Simulation summary

* hexagonal Ca6Ga2Rh (space group P-62m): DFT (r2SCAN) density of states at the Fermi level 0.41 per eV per atom
* Sr2GeO4 (space group P21/m): DFT (r2SCAN) heat of formation -2.67 eV/atom
* cubic CoFeTaTi (space group F-43m): RPA@PBEsol (remark: doubtful: it includes the strain energy of another functional's geometry) heat of formation -0.21 eV/atom
* CaYZn2Al2 (space group P-3m1): DFT (r2SCAN) V_zz(Zn) 6.32 ×10²¹ V/m², asymmetry parameter η of the Zn EFG tensor 0.00, magnitude of C_Q(Zn) 18.6 MHz, highest Zn NQR frequency 5.59 MHz, V_zz(Al) 2.99 ×10²¹ V/m², asymmetry parameter η of the Al EFG tensor 0.00
* Pb4Sb6S13 (space group C2/m): r²SCAN+rVV10 in-plane effective electron mass m*_e,∥ 0.32 m₀, electron effective mass m_n* (density of states) 0.60 m₀, effective density of states in the conduction band at 300 K 1.2e+19 cm^-3, energy separation to the next conduction band 0.05 eV, valence-band hole effective mass 1.1 m₀, hole effective mass parallel to the layers 0.77 m₀
* monoclinic O9Sn3W2 (space group P21/c): DFT (r2SCAN) incompressibility 14 GPa
* triclinic CsI8V2 (space group P-1): r²SCAN+U+rVV10 5p-projected electron count per Cs site in the occupied bands 6.0, centre of gravity of the occupied Cs 5p states with respect to the Fermi energy -7.92 eV, 3d-projected electron count per V site in the occupied bands 3.6, centre of gravity of the occupied V 3d states with respect to the Fermi energy -1.90 eV, 5p-projected electron count per I site in the occupied bands 5.3, centre of gravity of the occupied I 5p states with respect to the Fermi energy -1.94 eV
* triclinic C24H36CoN2O8 (space group P1): r²SCAN+rVV10 energy above the ground-state hull 138 meV per atom, E_coh 4.65 eV/atom, mass per unit volume 1.46 g/cm³
* Ta2MoPt (space group P4/mmm): DFT-PBEsol density of states N(E) averaged over approximately E_F ± 0.4 eV 0.792 states/eV per atom
* monoclinic OSi (space group C2): DFT (r2SCAN) calculated E_g (direct) 0.92 eV
* Mg7Si4O14(OH)2 (space group C2): RPBE volume 10.0 Å³/atom [observed: Mg7Si4O14(OH)2 (Pmma): volume = 9.28 Å³/atom (diffraction)]
* LuNi3 (space group P-4m2): DFT (r2SCAN) shear modulus μ 64 GPa, Young's modulus (Y) 168 GPa
* PtSnS4 (space group C2/m), holes: r²SCAN+SOC (PF/τ)_max (300 K) 11 ×10¹⁰ W/(m K² s), (PF/τ)_max (600 K) 23 ×10¹⁰ W/(m K² s), (PF/τ)_max (900 K) 35 ×10¹⁰ W/(m K² s)
* monoclinic Be2Li3NaS2Te2 (space group Cm): HISS CBM effective mass 0.50 m₀
* tetragonal Au4Cr (space group I4/m), neutral Cr vacancy defect, Cr-rich conditions: DFT (r2SCAN) formation energy of the unrelaxed defect 0.89 eV, total magnetic moment change ΔM 4.2 Bohr magnetons
* Ce5Zr2O12 (space group C2/m): r²SCAN+U magnetic moment per atom 0.21 μ_B/atom
* rhombohedral Hg3Mg2Se3Te2 (space group R3m), biaxial ε_∥ = +1.5%, (0001) plane: DFT-PBEsol volume 30.6 Å³/atom
* triclinic Co2Y13 (space group P-1): DFT (r2SCAN) elastic constant C45 0.8 GPa, elastic constant C46 -2.3 GPa, elastic constant C56 2.5 GPa
* LiAcTeO5 (space group C2/c): DFT (r2SCAN) calculated smallest direct gap including spin–orbit coupling (SOC) 3.59 eV
* kesterite-type Ag2GeS4Zn, pair: Ag Zn: a learned potential minimum ΔE_swap for one atom pair (MLIP energies and geometries, no DFT relaxation) 0.56 eV, lowest alternative site-ordering energy with the crystal as zero, by MLIP on cells optimised with the MLIP and not DFT (smallest cells, or any cell when clearly below zero) 28 meV per atom
* orthorhombic NiTaTi (space group Fddd): DFT (r2SCAN) V_zz(Ti) -2.08 ×10²¹ V/m², asymmetry parameter η of the Ti EFG tensor 0.96, magnitude of C_Q(Ti) 12.4 MHz, highest Ti NQR frequency 2.40 MHz, V_zz(Ta) -21.5 ×10²¹ V/m², asymmetry parameter η of the Ta EFG tensor 0.73
* monoclinic C3H5AgOS2 (space group P21/c): r²SCAN+rVV10 E_exfol 11.7 meV/Å², exfoliation energy E_exf 12 meV per atom, IE (monolayer) 3.96 eV, depth of the monolayer conduction band minimum below the vacuum level 1.99 eV
* rhombohedral Ag2Li2P2Sr (space group R-3m): revTPSS calculated band gap E_g 0.35 eV
* orthorhombic La3OZn (space group Imma): r²SCAN+rVV10 Δa/a_0 in percent at a ΔV/V_0 of 1% 0.34, relative change in lattice constant b (%) for a volume expansion of 1% 0.39, percentage lattice strain Δc/c at 1% volume dilatation 0.27